Within GGA-PBEsol, CaO is found to have a mean linear expansion coefficient α at 300 K of 11.83 ppm/°C, a mean Gruneisen parameter ⟨γ⟩ (300 K) of 1.599, a molar heat capacity at constant pressure and 300 K of 42.88 J/(mol K) and an entropy at 298.15 K of 40.20 J/(mol K). Experiment gives it a linear thermal expansion coefficient of 13 10⁻⁶/K (mean value up to 1200 C), a Grüneisen parameter of 1.19, a heat capacity of 42 J/(mol K) (298.15 K, evaluated compilation) and a standard entropy of 9.5 cal/(mol K) (298 K, heat capacity measurements).

RuIr3 in Pm-3m was studied in PET-OMAD-S (machine-learned potential), where its mean linear expansion coefficient α at 300 K equals 6.463 ppm/°C, its mean Gruneisen parameter ⟨γ⟩ (300 K) equals 2.544, its molar heat capacity at constant pressure and 300 K equals 96.36 J/(mol K) and its entropy at 298.15 K equals 131.56 J/(mol K).